First-principles data

- Ga2V4O11 (P-1): r2SCAN+U (remark: without LO-TO splitting) highest zone-center phonon frequency 890 cm-1
- Hf2(CN2)N2 (#164): r²SCAN (remark: without LO-TO splitting) highest zone-center phonon frequency 2112 cm-1
- Sr2Pb2DyCu3O8 (#123): r²SCAN (remark: has imaginary modes; without LO-TO splitting) highest zone-center phonon frequency 644 cm-1
- monoclinic wolframite-type copper(II) tungstate: r²SCAN (remark: without LO-TO splitting) highest zone-center phonon frequency 912 cm-1; vs observed: CuWO4 (P-1): highest zone-centre phonon = 906 cm⁻¹ (single crystal, Raman scattering)
- intermetallic Y2Zn (#140): GGA-PBEsol (remark: without LO-TO splitting) highest zone-center phonon frequency 158 cm-1
- HfTeH2 (#160): GGA-PBEsol (remark: without LO-TO splitting) highest zone-center phonon frequency 1297 cm-1
- Cu3GeO2(PO4)2 (#11): r²SCAN (remark: without LO-TO splitting) highest zone-center phonon frequency 1134 cm-1
- strontium gold hydride (SrAuH3) (#160): DFT-LDA (remark: doubtful: it relaxed to a cell whose proportions differ from the given one's by over 8%; without LO-TO splitting) highest zone-center phonon frequency 1711 cm-1
- CdZn5S4Se2 (P3m1): PET-MAD-S 1.6 (machine-learned potential) (remark: without LO-TO splitting) highest zone-center phonon frequency 334 cm-1
- ScPS2 (#15): PET-OMAD-S (machine-learned potential) (remark: without LO-TO splitting) highest zone-center phonon frequency 382 cm-1
- ordered Cs0.5Rb0.5Se (#26): PET-OMAD-S+D3(BJ) (machine-learned potential) (remark: without LO-TO splitting) highest zone-center phonon frequency 254 cm-1
- lanthanum gold oxide (La4Au2O) (#139): GGA-PBEsol (remark: without LO-TO splitting) highest zone-center phonon frequency 351 cm-1
- LuMgPO (#166): GGA-PBEsol (remark: without LO-TO splitting) highest zone-center phonon frequency 500 cm-1
- calcium zinc silicide (CaZnSi) (#129): PET-OMAD-S (machine-learned potential) (remark: without LO-TO splitting) highest zone-center phonon frequency 279 cm-1
- Ca2AlO4 (I4/mmm): GGA-PBEsol (remark: without LO-TO splitting) highest zone-center phonon frequency 759 cm-1
- Mg3Zn3SiO8 (#12): r²SCAN (remark: without LO-TO splitting) highest zone-center phonon frequency 651 cm-1
- In2B2AsSb3 (#115): PET-OMAD-S (machine-learned potential) (remark: without LO-TO splitting) highest zone-center phonon frequency 525 cm-1
- kusachiite (copper bismuthate): r²SCAN (remark: without LO-TO splitting) highest zone-center phonon frequency 584 cm-1; vs observed: Bi2CuO4 (P4/ncc): highest zone-centre phonon = 589 cm⁻¹ (film, 700 nm, 295 K, Raman)
- magnesium zinc indium oxide (MgZn2In2O6) (#160), under biaxial strain of +1% in the (11-20) plane: r²SCAN (remark: without LO-TO splitting) highest zone-center phonon frequency 716 cm-1
- intermetallic Mg2Rh3In (#65), under uniaxial strain of -0.75% in the [100] direction: GGA-PBEsol (remark: without LO-TO splitting) highest zone-center phonon frequency 312 cm-1
- magnesium molybdenum oxide (Mg3MoO6) (#148): r²SCAN (remark: without LO-TO splitting) highest zone-center phonon frequency 829 cm-1
- InSbS4 (#2): SevenNet-l3i5 (machine-learned potential) (remark: without LO-TO splitting) highest zone-center phonon frequency 503 cm-1
- C2H6Hg2O6S2 (#15): r2SCAN+D3(BJ) (remark: without LO-TO splitting) highest zone-center phonon frequency 3178 cm-1
- BaPtF6 (R-3m): r²SCAN (remark: has imaginary modes; without LO-TO splitting) highest zone-center phonon frequency 605 cm-1